{"formula": "NaSrTeF", "sg": "#129", "xc": "r2SCAN+rVV10", "average volume per atom [A^3/atom]": 24.4}
{"formula": "gallium arsenide", "case": "(In_Ga + Se_As) complex", "xc": "HSE", "binding energy E_b (> 0 is attractive) for p-type limit, E_F = E_v [eV]": 0.09, "binding energy E_b (> 0 is attractive) for E_F = E_v + E_g/2 [eV]": 0.09, "binding energy E_b (> 0 is attractive) for n-type limit, E_F = E_c [eV]": 0.09, "binding energy E_b (> 0 is attractive) for neutral pair from neutral constituents [eV]": 0.09}
{"formula": "HfGeS4", "sg": "#36", "xc": "HSE", "calculated bandgap [eV]": 1.51}
{"formula": "rubidium hexafluoronickelate(IV)", "sg": "#225", "case": "fluorine vacancy (V_F) diffusion, ion charge: -1, path: the easiest", "xc": "r2SCAN+U on a learned potential's paths", "migration barrier [eV]": 1.60}
{"formula": "Al7P2As3Sb2", "sg": "#160", "case": "biaxially strained by -1.5% in the (10-10) plane", "xc": "GGA-PBEsol", "lowest ω_opt(Γ) (< 0 if imaginary) [cm^-1]": 32.89}
{"formula": "Sr2CaTi3O9", "sg": "#42", "xc": "r²SCAN", "enthalpy of formation [eV per atom]": -3.44}
{"formula": "TiWC", "sg": "P31m", "xc": "r2SCAN+SOC", "density of states within about 0.2 eV of the Fermi energy [states/eV per atom]": 0.409}
{"formula": "NiAs-type chromium monotelluride", "observed": "saturation moment per atom = 1.15 μB (NiAs type)", "xc": "r²SCAN", "net magnetization [Bohr magnetons per atom]": 2.00}
{"formula": "fluorite-type platinum dialuminide", "sg": "#225", "case": "As_Pt defect, 1 of 16 replaced", "xc": "MACE-MPA-0 (machine-learned potential)", "ΔE_sub [eV]": 1.66}
{"formula": "PrCuSi", "sg": "#194", "xc": "r²SCAN", "unscreened free-electron (Drude) plasma energy [eV]": 2.92, "lowest unscreened intraband plasma energy over electric-field directions [eV]": 1.61, "lowest bulk plasmon energy [eV]": 14.06, "−Re(ε)/Im(ε) at a wavelength of 633 nm": 0.13, "solar absorptivity of the opaque material [%]": 50, "daylight transmission at 10 nm thickness [%]": 50}
{"formula": "amorphous SiO2-CaO (molar ratio 63:37)", "xc": "r2SCAN+rVV10", "remark": "a learned potential made the glass", "300 K min. thermal conductivity (Cahill-Pohl) [W m⁻¹ K⁻¹]": 1.0, "high-temperature k_min from the Cahill model [W m⁻¹ K⁻¹]": 1.2, "longitudinal elastic wave speed [km/s]": 5.60, "transverse sound velocity [km/s]": 3.16}
{"formula": "RbBaCrCl6", "sg": "#163", "xc": "r2SCAN+U+rVV10", "shortest Cr–Cl distance [angstrom]": 2.37, "shortest Ba–Cl distance [angstrom]": 3.07, "shortest Rb–Cl distance [angstrom]": 3.20}
{"formula": "La2Ni6GaSi", "sg": "C2/m", "xc": "r²SCAN", "mean net atomic charge of La from Bader analysis [e]": 1.51, "mean net atomic charge of Ni from Bader analysis [e]": -0.49, "mean net atomic charge of Ga from Bader analysis [e]": -0.11, "mean net atomic charge of Si from Bader analysis [e]": 0.01}
{"formula": "SrIn3Ga", "sg": "#107", "xc": "r²SCAN", "R(450 nm) [%]": 65, "R(550 nm) [%]": 62, "R(633 nm) [%]": 60, "R(650 nm) [%]": 60}
{"formula": "SrCo4B4", "sg": "#86", "xc": "r²SCAN", "Sr 4d partial density of states at the Fermi level per eV per Sr atom": 0.18, "Co 3d partial density of states at the Fermi level per eV per Co atom": 0.46, "B 2p partial density of states at the Fermi level per eV per B atom": 0.17}
{"formula": "Ca(Lu0.125Al0.875)2O4", "sg": "#62", "case": "configurationally random alloy", "xc": "r²SCAN", "average volume per atom [A^3/atom]": 9.9}
{"formula": "amorphous O66.67Ti33.33", "case": "Si_Ti defect", "xc": "HSE", "remark": "this method missed its lab check; a learned potential made the glass", "standard deviation of the vertical +1 → 0 trap level above the valence band edge, taken over sites [eV]": 0.28}
{"formula": "layered hexagonal MgMoN2", "observed": "volume = 9.68 Å³/atom (298 K, diffraction)", "xc": "AFQMC on the volume (with the RPA's size correction)", "B_0 (AFQMC) [GPa]": 240.7, "V_AFQMC [A^3/atom]": 9.68, "ΔV/V (AFQMC − DFT) [%]": 0.4}
{"formula": "Li2Mg3Si2", "sg": "R3m", "xc": "r²SCAN", "bulk modulus B [GPa]": 52}
{"formula": "USiS", "sg": "#129", "case": "biaxially strained by +2.4% in the (001) plane", "xc": "TM", "density of states within about 0.2 eV of the Fermi energy [states/eV per atom]": 1.249, "spin polarization ratio near the Fermi energy [%]": 70.92, "max. atomic spin moment m_s [μB]": 1.774, "strain energy [meV per atom]": 19.67, "average in-plane stress (tensile positive) [GPa]": 6.768}
{"formula": "Zn3(AsO4)2", "sg": "P21/c", "xc": "r²SCAN", "bulk modulus B [GPa]": 74}
{"formula": "FeSn2(BO3)2", "sg": "#12", "xc": "r2SCAN+U+rVV10", "elastic stiffness C46 [GPa]": 4.8}
{"formula": "Ti6RhGe2", "sg": "#189", "xc": "r²SCAN", "ρλ along the worst axis [×10⁻¹⁶ Ω m²]": 39.0}
{"formula": "Ba6N3Br2Cl", "sg": "#164", "xc": "r2SCAN+rVV10 shifted to the HSE06 gap", "refractive index extrapolated to infinite wavelength": 2.19, "ε_∞": 4.81, "index of refraction at 589 nm": 2.37, "static electronic birefringence": 0.011, "589 nm birefringence": 0.000, "direct absorption onset at α = 1 μm⁻¹ [eV]": 2.39}
{"formula": "BiCuMg30O32", "sg": "#123", "xc": "r²SCAN", "mean net atomic charge of Bi from Bader analysis [e]": 1.83, "mean net atomic charge of Cu from Bader analysis [e]": 0.63, "mean net atomic charge of Mg from Bader analysis [e]": 1.74, "mean net atomic charge of O from Bader analysis [e]": -1.71}
{"formula": "SrGaGeH", "sg": "#156", "case": "mobile holes (h⁺)", "xc": "HSE06 + spin-orbit coupling", "maximum power factor per unit relaxation time (PF/τ) at 300 K [×10¹⁰ W/(m K² s)]": 6.0, "maximum power factor per unit relaxation time (PF/τ) at 600 K [×10¹⁰ W/(m K² s)]": 21, "maximum power factor per unit relaxation time (PF/τ) at 900 K [×10¹⁰ W/(m K² s)]": 44}
{"formula": "Nb2AlN", "sg": "#194", "xc": "r²SCAN", "unit-cell parameter a [angstrom]": 2.986, "lattice constant c [angstrom]": 14.45, "theoretical density [g/cm^3]": 6.753, "average nearest-neighbor distance ⟨d_NN⟩ [angstrom]": 2.356, "minimum first-shell distance around N [angstrom]": 2.196, "longest N–X distance (X = first-shell neighbor) [angstrom]": 2.196}
{"formula": "BiMnNbO5", "sg": "#2", "xc": "r2SCAN+U", "ΔE_hull [meV per atom]": 48, "theoretical density [g/cm^3]": 5.94, "SOC-corrected formation energy [eV per atom]": -2.203}
{"formula": "barium orthoplumbate", "sg": "#55", "xc": "r²SCAN", "lowest ω_opt(Γ) (< 0 if imaginary) [cm^-1]": 57.95}
{"formula": "Na2CdGe2S6", "sg": "#9", "xc": "r²SCAN", "electron m* (∥ b) [m_0]": 0.49, "electron effective mass along the a axis [m_0]": 0.62, "effective mass of electrons along the ab-plane normal [m_0]": 1.4}
{"formula": "Na2BeGeO4", "sg": "P21/c", "case": "at 600 K", "xc": "r²SCAN", "median free path of the heat carriers [nm]": 10, "median v_g of heat-carrying phonons [km/s]": 3.4, "median lifetime of the phonons responsible for heat conduction [ps]": 2.8}
{"formula": "Ge3Si7", "sg": "#119", "xc": "GGA-PBEsol", "electron effective mass [m_0]": 0.27}